Calculations on ordered Cd₀.₂Zn₀.₈S in R3m with TPSS yield a computed band gap of 1.78 eV. As measured, Cd0.2Zn0.8S (alloy, F-43m) has a band gap of 3.25 eV (film, 190 nm, optical absorption).
Calculations on the barium bismuth oxide Ba₄Bi₂O₉ in P6₃/mmc with HSE06 yield a computed band gap of 3.35 eV.
With GW (G0W0 from r2SCAN), we obtain for the rubidium dysprosium sulfide RbDyS₂ in R3̄m (remark: 4f levels left out) a computed band gap of 4.03 eV.
Calculations on NbW₃S₅Te₃ in P3m1 (biaxially strained by +1.5% in the (0001) plane) with HSE06+D3(BJ) yield a computed band gap of 0.00 eV.
With HSE06, we obtain for the sodium nickel gold fluoride Na₄Ni₃AuF₁₂ in P2₁/c a computed band gap of 2.24 eV.
Calculations on Ni5Al3 in Cmmm (+3% biaxial strain in the (010) plane) with r2SCAN+rVV10 yield a computed band gap of 0.00 eV.
Calculations on the potassium molybdenum bromide KMoBr₆ in R3̄m (constrained to the RbMoBr₆ lattice) with HSE06 yield a computed band gap of 1.24 eV.
Calculations on Fe2WCSn in P4/mmm with PBEsol yield a computed band gap of 0.00 eV.
With HSE06, we obtain for the lithium barium titanium selenide Li₂BaTiSe₄ in I4̄2m a computed band gap of 2.53 eV.
Calculations on the lead bismuth titanium oxide PbBi₂TiO₆ in R3 with HSE06 yield a computed band gap of 3.24 eV.
With r2SCAN+rVV10, we obtain for C₁₆H₁₀AuN₆NaS₆ in P2₁/c a computed band gap of 1.58 eV.
Calculations on the rubidium uranium iodide RbUI₄ in C2/m with HSE06 yield a computed band gap of 2.10 eV.
With HSE06, we obtain for OsPTe in P21/c a computed band gap of 1.95 eV.
Calculations on Y6InS4 in Cmcm with HSE06 yield a computed band gap of 0.00 eV.
Calculations on Sr2Bi2Se5 in P-3m1 with r2SCAN+rVV10 yield a computed band gap of 0.96 eV.
Calculations on the manganese vanadium telluride MnV₂Te₄ in C2/m with HSE06 yield a computed band gap of 0.00 eV.
With r²SCAN, we obtain for Sr3Rh2Zn in R-3c a computed band gap of 0.00 eV.
With DD-r2SCANH+SOC, we obtain for BaSr₃H₄As₄ in Imm2 a computed band gap of 2.09 eV.
Calculations on Ba2B10O17 in P-1 with rVV10 yield a computed band gap of 5.61 eV.
Calculations on a (112̄0) slab of LiGeBiTe₃ in P3m1 (6.4 Å thick layer) with r²SCAN yield a computed band gap of 0.76 eV.
Calculations on CaSc2ZrO6 in R3 (at 7.5 GPa) with r²SCAN yield a computed band gap of 5.00 eV.
Calculations on Rb₂Si₄O₉ in P1̄ with an optimally tuned hybrid with spin-orbit coupling yield a computed band gap of 8.29 eV.
With HSE03, we obtain for the (001) surface of Ni2Al5 in C2/c (9.9 Å film) a computed band gap of 0.00 eV.
Calculations on a (110) slab of Fe₂Ir intermetallic in C2/m (5.3 Å thick layer) with HISS yield a computed band gap of 0.00 eV.
Calculations on the calcium nickel oxide Ca₄NiO₆ in R3̄c with HSE06 yield a computed band gap of 3.04 eV.
With r²SCAN, we obtain for Si₅C₃ in R3m (-1% [0001] uniaxial strain) a computed band gap of 0.00 eV.
With HSE06+D3, we obtain for TiSeS₄ in P2/m (-3.6% biaxial (100) strain at constant perpendicular cell length) a computed band gap of 0.98 eV.
Calculations on CaMn2P2 in I4/mmm (-1% biaxial strain in the (001) plane) with TM yield a computed band gap of 0.00 eV.
With HSE06, we obtain for bradleyite (Na₃Mg(CO₃)(PO₄)) a computed band gap of 6.52 eV.
With optPBE-vdW, we obtain for ZrVW₂ intermetallic in P4/mmm a computed band gap of 0.00 eV.
Calculations on V₆O₇F₅ in Pm with HSE06 yield a computed band gap of 0.37 eV.
Calculations on the lithium cobalt tin sulfide Li₄CoSn₂S₇ in C2 with ωB97X yield a computed band gap of 7.76 eV.